Calculated properties

| crystal | space group | case | functional | result | lab value |
|---|---|---|---|---|---|
| CoNiSi2Ti | I-4m2, no. 119 | - | PET-OMat-S (machine-learned potential) | G_Hill 66.81 GPa; VRH-averaged elastic modulus E 177.0 GPa; single-crystal elastic constant C11 216.4 GPa; single-crystal elastic constant C12 138.0 GPa; single-crystal elastic constant C13 129.5 GPa; single-crystal elastic constant C33 296.4 GPa | - |
| cubic BiLi3 | - | - | PBEsol | G_Hill 23.46 GPa; VRH-averaged elastic modulus E 55.85 GPa; single-crystal elastic constant C11 41.89 GPa; single-crystal elastic constant C12 24.13 GPa; single-crystal elastic constant C44 43.90 GPa | - |
| KScTe2 | R-3m | - | PET-MAD-S 1.6 (machine-learned potential) | G_Hill 24.17 GPa; VRH-averaged elastic modulus E 54.04 GPa; single-crystal elastic constant C11 58.18 GPa; single-crystal elastic constant C12 9.28 GPa; single-crystal elastic constant C13 8.08 GPa; single-crystal elastic constant C33 46.33 GPa | - |
| CaSn | Cmcm, no. 63 | - | PET-OMAD-S (machine-learned potential) | G_Hill 22.30 GPa; VRH-averaged elastic modulus E 56.07 GPa; Voigt-Reuss-Hill Poisson ratio ν_VRH 0.257; longitudinal wave speed cL in a polycrystal 3.893 km/s; speed of sound (shear waves, polycrystal) 2.226 km/s; Debye temperature (elastic) 238.9 K | - |
| rock-salt BaS | Fm-3m | at 4 GPa | PBEsol | G_Hill 29.29 GPa; VRH-averaged elastic modulus E 76.23 GPa; single-crystal elastic constant C11 149.1 GPa; single-crystal elastic constant C12 21.30 GPa; single-crystal elastic constant C44 16.32 GPa | - |
| GaO6Y3 | R3, no. 146 | - | PBEsol | G_Hill 61.16 GPa; VRH-averaged elastic modulus E 161.7 GPa; maximum phonon frequency at Γ (simulation cell) 607.0 cm^-1; ΔE_mix vs. R-3c Y2O3 and R-3c Ga2O3 53.54 meV/atom; Voigt-Reuss-Hill Poisson ratio ν_VRH 0.322; longitudinal wave speed cL in a polycrystal 6.483 km/s | - |
| CNNbTi | I41md, no. 109 | - | PET-OMat-S (machine-learned potential) | G_Hill 164.6 GPa; VRH-averaged elastic modulus E 410.3 GPa; single-crystal elastic constant C11 575.5 GPa; single-crystal elastic constant C12 133.7 GPa; single-crystal elastic constant C13 133.8 GPa; single-crystal elastic constant C33 479.6 GPa | CNNbTi (alloy, Fm-3m): Young's modulus 460 GPa (sound velocity) |
| BHfSiZr | P4/mmm, no. 123 | - | MACE-MPA-0 (machine-learned potential) | G_Hill 73.78 GPa; VRH-averaged elastic modulus E 188.8 GPa; single-crystal elastic constant C11 242.0 GPa; single-crystal elastic constant C12 170.0 GPa; single-crystal elastic constant C13 17.34 GPa; single-crystal elastic constant C33 389.0 GPa | - |
| AlB2PSb2 | I-4m2, no. 119 | - | PET-OMat-S (machine-learned potential) | G_Hill 40.26 GPa; VRH-averaged elastic modulus E 104.4 GPa; single-crystal elastic constant C11 126.6 GPa; single-crystal elastic constant C12 53.05 GPa; single-crystal elastic constant C13 65.79 GPa; single-crystal elastic constant C33 154.3 GPa | - |
| CoGeIrSi | P21, no. 4 | - | PET-OMat-S (machine-learned potential) | G_Hill 55.91 GPa; VRH-averaged elastic modulus E 147.6 GPa; Voigt-Reuss-Hill Poisson ratio ν_VRH 0.320; longitudinal wave speed cL in a polycrystal 4.387 km/s; speed of sound (shear waves, polycrystal) 2.256 km/s; Debye temperature (elastic) 317.5 K | - |
| BSb | F-43m, no. 216 | - | PET-OMAD-S (machine-learned potential) | G_Hill 71.00 GPa; VRH-averaged elastic modulus E 171.9 GPa; single-crystal elastic constant C11 168.1 GPa; single-crystal elastic constant C12 64.59 GPa; single-crystal elastic constant C44 87.78 GPa; Voigt-Reuss-Hill Poisson ratio ν_VRH 0.211 | - |
| antiperovskite CInTi3 | Pm-3m, no. 221 | - | PET-OMAD-S (machine-learned potential) | G_Hill 79.05 GPa; VRH-averaged elastic modulus E 201.0 GPa; single-crystal elastic constant C11 283.4 GPa; single-crystal elastic constant C12 78.38 GPa; single-crystal elastic constant C44 66.37 GPa; Voigt-Reuss-Hill Poisson ratio ν_VRH 0.272 | - |